{"formula": "Ba₆As₂NS", "sg": "P2₁/c", "xc": "HSE06", "calculated band gap [eV]": 0.00}
{"formula": "europium magnesium hydride EuMgH₄", "sg": "Cmc2₁", "xc": "r²SCAN and HSE06", "remark": "signs depend on the cell's orientation", "piezoelectric strain coefficient (d15) [pC/N]": -2.9, "piezoelectric strain coefficient (d24) [pC/N]": 5.4, "piezoelectric strain coefficient (d31) [pC/N]": 12.1, "piezoelectric strain coefficient (d32) [pC/N]": 1.9, "piezoelectric strain coefficient (d33) [pC/N]": -20.1}
{"formula": "C₁₃H₁₆O₅", "sg": "C2", "xc": "r²SCAN+rVV10", "nearest neighbours (H–O) [Å]": 0.97, "nearest neighbours (C–H) [Å]": 1.08, "nearest neighbours (C–C) [Å]": 1.39, "nearest neighbours (C–O) [Å]": 1.41}
{"formula": "C₅H₅NCl₂", "sg": "P2₁/m", "xc": "r²SCAN+SOC", "valence spin splitting [meV]": 0.00, "valence spin splitting coefficient α [eV Å]": 0.00, "conduction spin splitting [meV]": 0.00, "conduction spin splitting coefficient α [eV Å]": 0.00}
{"formula": "KIn(TeO₃)₂", "sg": "Pnma", "xc": "r2SCAN", "volume [Å³ per atom]": 16.3, "observed": "volume = 16.01 Å³/atom (298 K, diffraction)"}
{"formula": "K5TlMo4O16", "sg": "P2/m", "xc": "r2SCAN", "field gradient Vzz (Tl) [×10²¹ V/m²]": -15.0, "field gradient's asymmetry (Tl)": 0.21}
{"formula": "P4/nmm LaOF(001) on Fm-3m Pt(100)", "xc": "r²SCAN+rVV10", "remark": "this method missed its lab check", "static permittivity of the film's bulk crystal along the normal": 10.7, "electronic permittivity of the film's bulk crystal along the normal": 3.15}
{"formula": "Nb10Ge6N", "sg": "P-31m", "xc": "r2SCAN", "states at the Fermi level [per eV per atom]": 0.59}
{"formula": "yttrium bismuth aluminum oxide YBiAl₂O₆", "sg": "Pmc2₁", "xc": "r2SCAN", "density [g/cm³]": 7.08, "energy above competing phases [meV/atom]": 50, "cohesive energy [eV/atom]": 6.00}
{"formula": "Ti5P2", "sg": "C2/c", "xc": "r2SCAN", "reflectance (450 nm) [%]": 53, "reflectance (550 nm) [%]": 56, "reflectance (633 nm) [%]": 57, "reflectance (650 nm) [%]": 57}
{"formula": "indium gallium oxide In₂Ga₄O₉", "sg": "P-3c1", "xc": "r2SCAN", "electron Frohlich coupling": 1.11, "electron polaron binding [meV]": 82, "electron polaron mass [m_e]": 0.28, "mean longitudinal polar phonon [meV]": 73}
{"formula": "V-Pd-Al compound V₆PdAl", "sg": "Pm-3", "xc": "r2SCAN", "reflectance (450 nm) [%]": 60, "reflectance (550 nm) [%]": 63, "reflectance (633 nm) [%]": 65, "reflectance (650 nm) [%]": 65}
{"formula": "Ti3Pd2Pt3", "sg": "Immm", "xc": "r2SCAN", "shear modulus [GPa]": 60.6, "Young's modulus [GPa]": 165, "Poisson ratio": 0.36, "density [g/cm³]": 12.7, "hydrostatic bulk modulus [GPa]": 198, "universal anisotropy index": 1.7}
{"formula": "mercury palladium selenide HgPdSe₂", "sg": "C2/m", "xc": "r²SCAN+rVV10", "mean Bader charge (Hg) [e]": 0.36, "mean Bader charge (Pd) [e]": 0.20, "mean Bader charge (Se) [e]": -0.28}
{"formula": "CsYZnTe3", "sg": "Cmcm", "xc": "HSE06", "electronic permittivity": 5.86, "refractive index": 2.42, "birefringence": 0.377, "reflectance below the gap": 0.173, "electronic polarisability [Å³ per formula unit]": 31.5}
{"formula": "CdS/ZnSe0.5Te0.5 on ZnSe0.5Te0.5(001)", "xc": "HSE06+SOC", "electron barrier from the first layer into the second [eV]": 0.945, "hole barrier from the first layer into the second [eV]": -1.15, "calculated first layer's gap [eV]": 2.11, "calculated second layer's gap [eV]": 1.90}
{"formula": "strontium gallium selenide SrGa₂Se₄", "sg": "Cccm", "xc": "HSE06", "calculated band gap [eV]": 2.78}
{"formula": "BaCu2Te2Se6", "sg": "P-1", "xc": "r²SCAN+rVV10 shifted to the HSE06 gap", "calculated onset above band gap [eV]": 0.14, "onset of direct absorption at 10 per μm [eV]": 0.76, "efficiency of an ideal solar cell 0.5 μm thick by direct absorption [%]": 10.1}
{"formula": "beta-HfNBr", "case": "holes", "xc": "r²SCAN+SOC", "Seebeck coefficient at 900 K (doping 1e+18 per cm³) [μV/K]": 659, "Seebeck coefficient at 900 K (doping 1e+19 per cm³) [μV/K]": 461, "Seebeck coefficient at 900 K (doping 1e+20 per cm³) [μV/K]": 266, "Seebeck coefficient at 900 K (doping 1e+21 per cm³) [μV/K]": 99}
{"formula": "ScSb(100)/Ba₂ZrO₄(001) interface", "xc": "r²SCAN+rVV10", "remark": "this method failed a lab check: work of separation", "work of separation [J/m²]": 1.11}
{"formula": "ordered Hf₀.₅Zr₁.₅ZnIn", "sg": "I4mm", "xc": "PET-OMAD-S (machine-learned potential)", "bulk modulus [GPa]": 101}
{"formula": "Ba-Pt-Au compound Ba₅Pt₂Au₂", "sg": "Cmce", "xc": "r2SCAN", "plasma frequency [eV]": 1.57, "rms Fermi velocity [×10⁵ m/s]": 2.73, "resistivity times mean free path [×10⁻¹⁶ Ω m²]": 58.7, "lowest plasma frequency [eV]": 1.34, "highest plasma frequency [eV]": 1.69, "resistivity times mean free path along best axis [×10⁻¹⁶ Ω m²]": 52.3}
{"formula": "uranium aluminum silicide U₄Al₇Si₅", "sg": "I4/mmm", "xc": "r2SCAN", "states at the Fermi level per eV per atom of its element (U 6d)": 0.36, "states at the Fermi level per eV per atom of its element (U 5f)": 1.40, "states at the Fermi level per eV per atom of its element (Al 3p)": 0.17, "states at the Fermi level per eV per atom of its element (Si 3p)": 0.20}
{"formula": "NaBr(110)/Ge(110) interface, lattice match 3", "xc": "r²SCAN+rVV10", "work of separation [J/m²]": 0.589, "shortest distance across [Å]": 2.77, "interface dipole [eV]": -1.42}
{"formula": "LaZn(110) contact to hexagonal GaN(11-20)", "xc": "r²SCAN+rVV10 with HSE06 band edges", "remark": "this method failed a lab check: a barrier's change between two metals on one substrate", "electron barrier [eV]": 0.975, "hole barrier [eV]": 2.22}
{"formula": "TiNb(PO₄)₃", "sg": "R3c", "xc": "HSE06", "calculated least direct gap [eV]": 4.59, "calculated band gap with spin-orbit coupling [eV]": 4.55}
{"formula": "CaAg2PuCl8", "sg": "P2/m", "xc": "r²SCAN+rVV10", "energy above hull [meV/atom]": 32, "cohesive energy [eV/atom]": 3.69, "density [g/cm³]": 4.13, "formation energy with spin-orbit coupling [eV/atom]": -1.789}
{"formula": "tantalum silicide Ta₂Si", "sg": "I4/mcm", "case": "(1 0 0) slab, outermost layer Si, subsurface Ta", "xc": "r2SCAN", "work function [eV]": 4.55}
{"formula": "niobium manganese carbide NbMn₃C", "sg": "P4/nmm", "xc": "r2SCAN", "shear modulus [GPa]": 102, "Young's modulus [GPa]": 239}
{"formula": "barium palladium zinc germanide BaPdZn₂Ge", "sg": "Imm2", "case": "P = 2 GPa", "xc": "r2SCAN", "calculated band gap [eV]": 0.00}
{"formula": "rutile TiO2", "sg": "P42/mnm", "case": "Nb on Ti's site next to a vacancy of Ti", "xc": "HSE06", "remark": "sensitive to the host's soft mode", "binding energy (positive if they attract) (Fermi level at mid-gap) [eV]": 0.32, "binding energy (positive if they attract) (Fermi level at the host's own trapped electron's level) [eV]": 0.21}
{"formula": "Sr(SH)I", "sg": "Pnma", "case": "(1 0 2) slab", "xc": "r²SCAN+rVV10", "surface energy [J/m²]": 0.30}